Calculated properties

According to GGA-PBEsol, ordered InSb0.25P0.75 (P-43m) has a formation energy from the elements of -0.13 eV per atom. According to r2SCAN+rVV10, Ga5As3Te3 (Pmm2) has a V/N of 26.1 Å^3/atom. According to GGA-PBE, Y2Al2SiGe (C2/m) (superlattice with a 2 + 2 repeat) has a formation energy from the elements of -0.66 eV per atom. According to GGA-PBEsol, hcp Zn has a frequency of the lowest Γ-point optical mode (negative values denote imaginary frequencies) of 73.13 cm⁻¹. According to r²SCAN, PbTaSe2 (P-6m2) has a flat-surface solar absorptance of 53 %, a plasmonic quality factor −ε1/ε2 at 633 nm of 0.00, a reflectance R at λ = 633 nm of 37 % and a T_vis (10 nm film) of 44 %. At the r²SCAN level, W2Ag (P-3m1) shows a density of states within about 0.2 eV of the Fermi energy of 0.686 states/eV per atom, a mean Fermi velocity ⟨vF⟩ of 4.544 10⁵ m/s, a Drude plasma energy ħω_p averaged over directions of 5.843 eV, an ab-plane unscreened plasma frequency of 5.653 eV, a c-axis Drude plasma frequency of 6.206 eV and a ρ × λ (directional average) of 8.756 10⁻¹⁶ Ω m². According to AM05, CaCuAlSb2 (P3m1) ((0001) biaxial strain, ε = +1.5%) has a calculated electronic band gap of 0.00 eV. According to a calculation of effective masses (r2SCAN on HSE06's structure, without spin-orbit coupling), YAgSe2 (P3m1) has a minimum eigenvalue of the hole effective-mass tensor of 0.50 mₑ, a highest hole effective mass in any crystal direction of 1.19 mₑ, an energy separation between the highest and second-highest valence bands at the VBM k-point of 0.00 eV, a closest approach in energy of the next band to the lowest conduction band in the vicinity of the CBM of 0.68 eV and a minimum VB1–VB2 splitting over states near the VBM of 0.00 eV. At the r²SCAN level, LiTiVF6 (C2/c) shows a largest local moment of 2.24 μB, a μ_0M_s of 0.00 T and an energetic preference for ferromagnetism over the lowest-lying alternative ordering of -1 meV per magnetic atom. According to GGA-PBEsol, TiSi3C4 (P3m1) has an elastic stiffness c13 of 83.89 GPa, an elastic stiffness c33 of 450.2 GPa, an elastic stiffness c44 of 38.39 GPa, a Poisson's ratio (Voigt–Reuss–Hill average) of 0.306, a polycrystalline P-wave velocity of 9.768 km s⁻¹ and a vt (polycrystal) of 5.167 km s⁻¹. At the r2SCAN+rVV10 level, Tl4Sn3Se5 (P-3m1) shows a calculated electronic band gap of 0.00 eV. According to r²SCAN, Ni3P4S2 (P2_1/c) has a formation energy from the elements of -0.43 eV per atom. According to r2SCAN+U+rVV10, BaSrMnGaO5 (Cm) has a net spin moment of 0.00 Bohr magnetons per atom. According to PET-MAD-S 1.6 (machine-learned potential), rock salt HfC has a formation energy from the elements of -1.12 eV per atom. In experiments on HfC (Fm-3m), the formation enthalpy is -219 kJ/mol (NaCl type). At the r2SCAN+D4 level, Sb(N3)3 (R-3) shows a calculated electronic band gap of 3.08 eV. At the r²SCAN level, BaPdP2 (I4/mmm) (spin polarization neglected) shows an incompressibility of 60 GPa. At the GGA-PBEsol level, Cr2AlC MAX phase (P63/mmc) shows a calculated electronic band gap of 0.00 eV. In the lab, it shows a band gap of 0 eV (MAX phase, a metal, no gap). According to phonons alone in r2SCAN, at 300 K, LiPd (P-6m2) has an electron mean free path λ at 300 K (r2SCAN) of 41.7 nm. At the r²SCAN level, MgPt5Se (P4/mmm) shows a ρ_calc of 15.77 g cm⁻³, a formation energy with respect to competing phases of 115 meV atom⁻¹, an E_coh of 5.03 eV per atom and a density of states at the Fermi energy of 0.33 per eV per atom. According to PET-OMAD-S (machine-learned potential), cubic Laves phase LaPt2 has a V/N of 19.6 Å^3/atom. In experiments on LaPt2 (Fd-3m), the volume is 19.63 Å³/atom (diffraction). According to r²SCAN, Tl5Te2I (I4/mcm) has a formation energy from the elements of -0.48 eV per atom. In experiments on Tl5Te2I (I4/mcm), the formation enthalpy is -301.1 kJ/mol (298 K, EMF). According to HSE, CsNiF5 (Immm) has a calculated direct gap Eg^dir of 1.98 eV. At the GGA-PBEsol level, TcRh2 (R-3m) shows an electron-phonon resistivity at 300 K of 10.9 micro-ohm cm. At the a learned potential, which relaxed it where DFT didn't level, RbMn2PTe (I4mm) shows a volume V from ML-potential-only geometry optimization of 27.33 Å^3/atom, a formation energy of the structure optimised solely with a machine-learnt potential of -0.653 eV per atom and a ML-potential energy above competing phases at the potential's own optimised structure of 151 meV atom⁻¹. According to DFT-LDA, MnFe2Pd4Ni5 (Pmm2) (+2% biaxial strain in the (001) plane, other dimensions held) has a net spin moment of 1.17 Bohr magnetons per atom. At the HSE06@PBE level, alpha-CsCl shows a calculated direct gap Eg,dir of 6.643 eV. When it is measured, the band gap is 8.3 eV. At the WC level, a (0001) slab of beta-Ge3N4 (P6_3/m) (4.7 Å thin film) shows a surface ionization potential of 6.16 eV. At the r2SCAN+rVV10 level, ordered FrI0.25Br0.75 (Im-3m) shows a V/N of 43.2 Å^3/atom. According to r2SCAN+U, AgCrF5 (C2/c) has a formation energy from the elements of -2.28 eV per atom. At the r2SCAN+U level, LiMnPd2O6 (C2/m) (remark: the magnetic order is undecided) shows a largest local moment of 3.38 μB, a μ_0M_s of 0.40 T and an energetic preference for ferromagnetism over the lowest-lying alternative ordering of 0.0 meV per magnetic atom. According to HSE, Li2AlO2F (P-3m1) has a calculated direct gap Eg^dir of 8.74 eV. At the r2SCAN+D3(BJ) level, an atomically thin sheet of ordered GaTe0.5Se0.5 (P6_3mc) (1-layer-thick film) shows a cleavage energy Ecl of 0.26 J m-2.